Simulation summary

CsSb₉SnSr₁₀ (space group Iba2) | DFT-HSE06 | theoretical band gap Eg: 0.87 eV
CsAgTeS3 (space group P21/c) | HISS+SOC | theoretical band gap Eg: 2.98 eV [experimental value: CsAgTeS3 (β-KAgTeS3 type): band gap 2.4 eV]
stannous bromide (space group Pnma) | DFT-HSE06 | theoretical band gap Eg: 3.14 eV [experimental value: band gap 3.4 eV (powder, 300 K, diffuse reflectance)]
Lu2C3N6 (space group R32), +2.25% biaxial strain in the (10-10) plane | HISS | theoretical band gap Eg: 5.32 eV
CHf₂N₂Zr (space group Immm) | DFT-r2SCAN | theoretical band gap Eg: 0.00 eV
C₁₆H₁₃BrN₄O₄S (space group P-1) | DFT-HSE06 | theoretical band gap Eg: 2.39 eV
F₆HgTlY (space group P312) | DFT-HSE06 | theoretical band gap Eg: 4.28 eV
AsAuCd (space group P3m1) | DFT-HSE06 (remark: doubtful: it relaxed to a cell whose proportions differ from the given one's by over 8%) | theoretical band gap Eg: 0.00 eV
CsLiMn₂P₂ (space group P4/nmm) | HSE06+D3 | theoretical band gap Eg: 1.50 eV
PdPt₅ (space group P4/mmm) | DFT-r2SCAN | theoretical band gap Eg: 0.00 eV
Ga₅Nd₃O₁₂ garnet | DFT-HSE06 (remark: 4f levels left out) | theoretical band gap Eg: 4.97 eV
Cl₈In₂PaSr (space group Pmmm) | DFT-HSE06 | theoretical band gap Eg: 2.64 eV
YbHgSn (space group P63mc), +2% biaxial strain in the (0001) plane | DFT-HSE06 | theoretical band gap Eg: 0.00 eV
HfPd₂Sc (space group P4/mmm) | DFT-r2SCAN | theoretical band gap Eg: 0.00 eV
indium sulphide (space group C2/m), +3% equibiaxial strain in (001) | CAM-B3LYP+SOC | theoretical band gap Eg: 4.32 eV [experimental value: unstrained In2S3 (beta, tetragonal, I41/amd): band gap 2.0 eV (single crystal, optical absorption)]
AsSbSc₂(11-20) slab (space group R-3m), film thickness 5.9 Å | DFT-r2SCAN | theoretical band gap Eg: 0.00 eV
RhCu5 (space group Cmmm), (100) surface, 7.3 Å film | DFT-PBEsol | theoretical band gap Eg: 0.00 eV
Rb2MgU2Se6 (space group C2/m) | DFT-HSE06 | theoretical band gap Eg: 2.05 eV
CuNb₂S₄ (space group P3m1) | DFT-HSE06 | theoretical band gap Eg: 0.00 eV
Cd₂MgO₅Zn₂ (space group I-4m2), ε_biax = +1.6% in the (001) plane, all other strains zero | SCAN+rVV10 | theoretical band gap Eg: 0.74 eV
CaYMn2O6 (space group Pmc21) | DFT-HSE06 | theoretical band gap Eg: 0.00 eV
CdZn7O8 (space group P3m1), +2% biaxial strain in the (11-20) plane | DFT-PBEsol (remark: doubtful: the gap is so narrow that the bands may be crossed or inverted) | theoretical band gap Eg: 0.09 eV
Li6Ir2O7 (space group P-1) | DFT-HSE06 | theoretical band gap Eg: 1.39 eV
Ba3CaTe4 (space group Cmmm) | DFT-r2SCAN | theoretical band gap Eg: 1.92 eV